tetragonal MoRh [P4/mmm], under biaxial strain of -0.8% in the (001) plane; PBEsol; volume 14 Å³ per atom
hexagonal Ti$_{6}$FeSn$_{2}$ [P-62m]; r2SCAN; volume 18 Å³ per atom
CuInW2S8 [C2/c]; PET-MAD-S 1.6 (machine-learned potential); volume 22 Å³ per atom
monoclinic NaMoSi$_{2}$O$_{6}$ [C2/c]; r2SCAN; volume 11 Å³ per atom
Ca3Ga4Ge4 [C2/m]; r2SCAN; volume 22 Å³ per atom
α-Fe$_{2}$O$_{3}$ [R-3c]; HSE06+D3; volume 10 Å³ per atom [measured: volume 10.04 Å³/atom (diffraction)]
tetragonal BaMoFeP$_{2}$ [I-4m2]; r2SCAN; volume 20 Å³ per atom
CsScF₄ [Ama2, #40]; r2SCAN; volume 19 Å³ per atom
HfFe5 [F-43m], +1% biaxial strain in the (001) plane; r2SCAN; volume 13 Å³ per atom
L12-ordered Fe$_{3}$Pt; HSE06; volume 13 Å³ per atom [measured: volume 14.49 Å³/atom (diffraction)]
ZnAs2 [P21/c]; HSE06; volume 24 Å³ per atom [measured: volume 23.29 Å³/atom (diffraction)]
σ-Ta$_{2}$Al [P4$_{2}$/mnm]; vdW-DF3-opt2; volume 17 Å³ per atom
monoclinic Ta$_{5}$Ag [C2/m]; EAM (force field) (remark: doubtful: it relaxed to a cell whose proportions differ from the given one's by over 8%); volume 18 Å³ per atom
rhombohedral BaSrCoWO$_{6}$ [R3m]; r2SCAN+U; volume 13 Å³ per atom
tetragonal Ca$_{2}$AgSn [P4/mmm]; PET-OMAD-S (machine-learned potential); volume 26 Å³ per atom
orthorhombic Sr$_{2}$Cu$_{5}$Zn$_{5}$ [Pmmm]; r2SCAN; volume 17 Å³ per atom